Calculated properties

r²SCAN gives IrAgTeO₆ [P3̄1c, trigonal] (at 600 K) a frequency at which the normalised accumulated lattice thermal conductivity for 100 nm crystallites reaches 50% of 58 cm^-1 and a frequency at which the normalised accumulated lattice thermal conductivity for 100 nm crystallites reaches 90% of 167 cm^-1.

r²SCAN predicts that LuAgS₂O₈ [P2₁/m, monoclinic] has a r2SCAN-calculated gap in the absence of spin-orbit effects of 3.65 eV.

HSE06 gives Rb₂O₈IBr [I4̄m2, tetragonal] a computed direct gap Eg,dir of 4.705 eV.

r²SCAN gives Rh4Pt [Immm] an enthalpy of formation of -0.01 eV atom⁻¹.

r²SCAN with HSE06's shift gives amorphous 74.2SiO₂-15.1B₂O₃-10.7Na₂O (mol%) (remark: a learned potential made the glass) a computed Tauc optical gap of 6.975 eV and a refractive index at 633 nm of 1.480.

LDA gives PtB [P6₃/mmc, hexagonal] a density of states N(E) averaged over approximately EF ± 0.2 eV of 0.511 states/eV per atom and a Fermi velocity averaged over the Fermi surface of 5.318 10⁵ m/s.

ensemble Monte Carlo (on r²SCAN's valleys corrected by HSE06) gives In₂MgSiP₄ [I4̄, tetragonal] (remark: still rising where the simulation ends) a peak drift velocity vp of electrons of 1.08 10⁷ cm/s.

HSE06 + spin-orbit coupling predicts that SnZnCu₂TeSe₃ [Cm, monoclinic] has a smallest principal electron effective mass of 0.10 m₀, an electron effective mass along the heaviest direction of 0.11 m₀, a me* (DOS) of 0.093 m₀, an effective DOS Nc (T = 300 K) of 7.1e+17 cm⁻³, a hole eff. mass of 0.39 m₀ and a minimum hole effective mass over all directions of 0.20 m₀.

r²SCAN predicts that Cr₂MnSe₂S₂ [F4̄3m, cubic] has a G-modulus of 33.1 GPa, an elastic modulus (E) of 87.1 GPa, a Poisson ratio of 0.32, a mass per unit volume of 4.53 g/cm³, a hydrostatic bulk modulus of 79.1 GPa and an AU of 0.26.

r²SCAN+rVV10 gives LaPtSb [P63mc] a size of the Sb NMR quadrupolar coupling CQ of 150 MHz and a max. NQR freq. (Sb) of 45.1 MHz.

r²SCAN+rVV10 gives Pm-3m Ca3BiN(110) on Pm-3m SrTiO3(110) an ideal work of separation of 0.87 J/m² and a d_min (film–substrate) of 2.28 Å.

When Dy2O3 (Ia-3) is measured, the volume is 15.01 Å³/atom (diffraction). PBE0 gives bixbyite Dy₂O₃ a cell volume per atom of 14.9 Å^3/atom.

r²SCAN with HSE06 band edges predicts that Va_{P} in MgP₂ [P4₃2₁2, tetragonal] (site 8b at 0.02 0.02 0.63) has an unpaired electron count at charge +1 of 0.00, an unpaired electron count at charge 0 of 1 and an unpaired electron count at charge -1 of 0.00.

r²SCAN gives Cu₈Ta [I4/mmm, tetragonal] a mass per unit volume of 10.25 g/cm³, an average nearest-neighbor distance ⟨dNN⟩ of 2.475 Å, a lattice parameter a of 9.064 Å, a c-axis lattice parameter of 2.719 Å and an average nearest-neighbor distance at the 10-coordinate Cu site of 2.563 Å.

r²SCAN predicts that CdMgRb₂F₆ [Fm3̄m, cubic] has a bulk modulus of 71 GPa.

r²SCAN+U+rVV10 predicts that VI₂ [R3̄m, rhombohedral] has a me* (DOS) of 8.0 m₀, an effective DOS Nc (T = 300 K) of 5.7e+20 cm⁻³, an energy difference from the first conduction band to the next with the same spin of 0.00 eV, a hole eff. mass of 4.9 m₀, a hole DOS effective mass of 4.5 m₀ and a Nv at 300 K of 2.4e+20 cm⁻³.

r²SCAN+rVV10 with HSE06 band edges predicts that the α-CdP₂(010)/tetragonal Zr₃GeO₈(001) heterointerface has a valence band offset ΔEv (positive if lower in Zr₃GeO₈) of 4.38 eV and a conduction band offset ΔEc (positive if lower in Zr₃GeO₈) of 0.79 eV.

r²SCAN+rVV10 gives C10H6CuN4NiS4 [P42/mmc] an antiferromagnetic transition temperature of 8.3 K, a TMF of 13 K, a Curie-Weiss temperature θCW of -13 K, a magnon bandwidth of 6.9 meV, a highest magnon speed of 4.9 km s⁻¹ and a magnon velocity (minimum) of 2.1 km s⁻¹.

r²SCAN predicts that RhAgS₂ [P2₁/m, monoclinic] (gap: HSE06, wavelength: 589, thickness: 500) has a computed Kane energy at the minimum direct band gap of 1.03 eV.

r²SCAN predicts that Pu₃Na₄AsS₈ [R3̄m, rhombohedral] has an ab-plane hole mass of 49 m₀.

r²SCAN gives O_{N}–Hf_{Si} in beta-Si₃N₄ (remark: the host may rearrange around Hf_Si–O_N(-1)) a (1-/1+) level relative to the valence band maximum of 3.17 eV and a (3-/1-) level relative to the valence band maximum of 3.80 eV.

r²SCAN predicts that Sn₃GaPd₄Ba₂ [P4̄m2, tetragonal] has an imaginary part of the interband dielectric function at 3 eV of 5.3 and an imaginary part of the interband dielectric function at 5 eV of 6.1.

r²SCAN predicts that ZnTaO3 [P-1] has a frequency ω of the strongest infrared-active mode of 600 cm^-1, an absolute infrared intensity of the most intense band of 1718 km/mol, an infrared intensity sum of 7748 km/mol and a highest longitudinal-optic (LO) polar mode frequency of 829 cm^-1.

r²SCAN gives Pd₅NbMg₄ [P4/mmm, tetragonal] a 4d-projected electron count per Nb site in the occupied bands of 4.2, an EF-referenced center of mass of the occupied Nb 4d partial DOS of -2.18 eV, a 4d-projected electron count per Pd site in the occupied bands of 9.5 and an EF-referenced center of mass of the occupied Pd 4d partial DOS of -3.42 eV.